First-principles data

orthorhombic Mg2InSbN4 [Pmn21, no. 31], H in an interstitial position (H_i), at the allowed chemical potentials that minimize its formation energy by r²SCAN with HSE06 band edges -> defect formation enthalpy with the Fermi energy at midgap 0.34 eV
AlB2-type HfB2 [P6/mmm, no. 191] by MS2 -> c33 461 GPa, c44 279 GPa, c66 287 GPa
orthorhombic Sc2ZrPt3 [Cmmm, no. 65] by r²SCAN -> Sc 3d projected DOS at the Fermi level (states/eV per Sc atom) 0.64, Zr 4d projected DOS at the Fermi level (states/eV per Zr atom) 1.13, Pt 5d projected DOS at the Fermi level (states/eV per Pt atom) 0.30
orthorhombic PbHfS3 [Cmcm, no. 63], (010) surface plane by r²SCAN+rVV10 -> surface ionization potential (IP) 4.90 eV
monoclinic GeP [C2/m, no. 12], vacant P site (VP), Wyck. 4i, x/a = 0.34, y/b = 0, z/c = 0.95 by r²SCAN+rVV10 with HSE06 band edges (remark: further charges may be stable) -> number of unpaired spins in charge state 0 1, number of unpaired spins in charge state -1 0.00, number of unpaired spins in charge state -2 1
tetragonal FeCuAl [P4/nmm, no. 129] by r²SCAN -> magnetic moment per atom 0.77 μB per atom
trigonal ordered Mg0.5Cd0.5Te [P3m1, no. 156], interstitial Cd (Cd_i) by r²SCAN+rVV10 with HSE06 band edges (remark: further charges may be stable) -> ZPL energy for hole capture by the 0 charge state 1.28 eV, dFC (hole capture, initial charge state 0) 0.29 eV, mean phonon energy ħω for hole capture at q = 0 19 meV, Huang–Rhys factor S (lower bound, hole capture, q = 0) 14.8, classical activation energy for non-radiative capture of a hole by the defect with charge 0 0.86 eV, peak emission energy Eem for hole capture at charge 0 (if radiative) 1.00 eV
orthorhombic InP4N7 [Pmn21, no. 31], electrons in the conduction band by HSE06 with spin–orbit coupling -> absolute Seebeck coefficient S(T = 300 K) at doping level N = 1e+18 cm⁻³ -481 μV K⁻¹, absolute Seebeck coefficient S(T = 300 K) at doping level N = 1e+19 cm⁻³ -289 μV K⁻¹, absolute Seebeck coefficient S(T = 300 K) at doping level N = 1e+20 cm⁻³ -148 μV K⁻¹, absolute Seebeck coefficient S(T = 300 K) at doping level N = 1e+21 cm⁻³ -92 μV K⁻¹
FeS6F2 [P-1], (012) surface, ending in S over F, from the bulk band edges by r²SCAN+rVV10 -> surface ionization potential (IP) 5.18 eV
tetragonal B2SeS2 [I41md, no. 109] by r²SCAN shifted to the HSE06 gap -> direct absorption onset at α = 1 μm⁻¹ 3.70 eV, calculated optical absorption onset relative to Eg 0.70 eV, direct absorption onset at α = 10 μm⁻¹ 4.23 eV, direct-transition absorption coefficient α(589 nm) 0.00 per μm, ideal solar cell efficiency for a 0.5 μm thick absorber with direct absorption only 1.2 %
orthorhombic V2Pd5Au [Pbam, no. 55] by r²SCAN -> cell volume per atom 15.0 Å³/atom
Na4Ga3Ge3O12Br sodalite by r²SCAN -> convex hull distance ΔE_hull 0.0 meV per atom, atomization energy per atom 4.59 eV atom⁻¹, density ρ 3.40 g/cm³
CsH5P2O6 [C2/c] by r²SCAN -> convex hull distance ΔE_hull 19 meV per atom, atomization energy per atom 4.16 eV atom⁻¹, density ρ 2.62 g/cm³
MgZn3S3Se [Amm2] by HSE06 -> calculated bandgap 3.09 eV
Cu$_{2}$MgTiS$_{4}$ [I$\bar{4}$2m, #121], Pr incorporated on the Cu sublattice by r²SCAN with HSE06 band edges (remark: further charges may be stable) -> N_unpaired (excluding 4f, q = +2) 0.00, N_unpaired (excluding 4f, q = +1) 1, N_unpaired (excluding 4f, q = 0) 2
tetragonal Sr2Pt3GaSi4 [P-4m2, no. 115] by r²SCAN -> maximum ρλ over the transport axes 32.1 ×10⁻¹⁶ Ω m²
monoclinic RbBi [P21/c, no. 14] by HSE06 -> calculated minimum vertical gap between the valence and conduction bands 0.86 eV, calculated band gap including spin-orbit coupling 0.57 eV, calculated smallest direct gap including spin–orbit coupling (SOC) 0.60 eV
hexagonal HgO [P63mc, no. 186] by HSE06 (remark: doubtful: it includes the strain energy of another functional's geometry) -> total energy with respect to the NaCl-type structure -56.33 meV per atom
orthorhombic La3GeSi [Pmmn, no. 59] by r²SCAN -> electric field gradient Vzz at Ge -8.53 ×10²¹ V/m², (Vxx − Vyy)/Vzz at the Ge site 0.49, Ge NQCC (absolute value) 40.4 MHz, position of the highest-frequency peak in the germanium NQR spectrum 6.61 MHz, electric field gradient Vzz at Si -3.10 ×10²¹ V/m², (Vxx − Vyy)/Vzz at the Si site 0.75
tetragonal CdCN2 [I-4m2, no. 119] by PET-OMat-S (machine-learned potential) -> cell volume per atom 17.4 Å³/atom [expt.: CdCN2 (R-3m): volume = 13.10 Å³/atom (diffraction)]
monoclinic AgSn2GeTe4 [P2/m, no. 10] by r²SCAN+rVV10 -> electric field gradient Vzz at Ag 0.77 ×10²¹ V/m², (Vxx − Vyy)/Vzz at the Ag site 0.20, electric field gradient Vzz at Ge -0.67 ×10²¹ V/m², (Vxx − Vyy)/Vzz at the Ge site 0.06, Ge NQCC (absolute value) 3.18 MHz, position of the highest-frequency peak in the germanium NQR spectrum 0.530 MHz
NbIrGa [P-62m] by r²SCAN -> imaginary part of the interband dielectric function at 0.5 eV 18, imaginary part of the interband dielectric function at 0.75 eV 23, imaginary part of the interband dielectric function at 1 eV 14, imaginary part of the interband dielectric function at 1.25 eV 20, imaginary part of the interband dielectric function at 1.5 eV 25, imaginary part of the interband dielectric function at 2 eV 30
orthorhombic ordered Rb1.5Na0.5Te [Ibam, no. 72] by r²SCAN+rVV10 -> average net Bader charge per Rb atom 0.76 e, average net Bader charge per Na atom 0.81 e, average net Bader charge per Te atom -1.54 e
MnV2B4 [Immm] by MACE-MPA-0 (machine-learned potential) -> formation enthalpy -0.63 eV atom⁻¹
orthorhombic InBr [Cmcm, no. 63] by RPBE (remark: it relaxed far from the starting structure) -> calculated bandgap 2.57 eV [expt.: band gap = 2.13 eV (single crystal, 2 K, wavelength-modulated absorption)]
tetragonal Li3PSe4 [I-42m, no. 121] by PBEsol -> softest optical mode frequency at q = 0 (negative if unstable) 42.17 cm⁻¹
MnAl6 [Cmcm] by r²SCAN -> rms vibrational amplitude of manganese along a single axis at T = 298 K 0.062 angstrom, rms vibrational amplitude of aluminum along a single axis at T = 298 K 0.094 angstrom
monoclinic Hf2Ti3P2 [C2/m, no. 12] by r²SCAN -> electric field gradient Vzz at Hf -14.9 ×10²¹ V/m², (Vxx − Vyy)/Vzz at the Hf site 0.19, Hf NQCC (absolute value) 1214 MHz, position of the highest-frequency peak in the hafnium NQR spectrum 259 MHz, electric field gradient Vzz at P 2.23 ×10²¹ V/m², (Vxx − Vyy)/Vzz at the P site 0.83
triclinic VS2Cl2 [P-1, no. 2] by r²SCAN+D4 -> sliding barrier ΔE_slide 2.32 meV/Å^2
orthorhombic Na2BaAl4Si4O16 [Iba2, no. 45], T = 600 K by r²SCAN -> lattice thermal conductivity along the a axis within a single 100 nm grain 1.6 W m-1 K-1, intragrain lattice thermal conductivity along b for a grain size of 100 nm 1.9 W m-1 K-1, lattice thermal conductivity κL of an individual 100 nm crystallite along the c axis 2.1 W m-1 K-1
rhombohedral Ba6Ni5O15 [R32, no. 155], T = 300 K by r²SCAN+U -> phonon frequency below which 50% of the heat is carried 40 cm⁻¹, phonon frequency below which 90% of the heat is carried 157 cm⁻¹
monoclinic C2H4BrN3 [P21/c, no. 14] by r²SCAN+rVV10 shifted to the HSE06 gap -> direct absorption onset at α = 1 μm⁻¹ 5.38 eV, calculated optical absorption onset relative to Eg 0.09 eV, direct absorption onset at α = 10 μm⁻¹ 5.52 eV, direct-transition absorption coefficient α(589 nm) 0.00 per μm, ideal solar cell efficiency for a 0.5 μm thick absorber with direct absorption only 0.0 %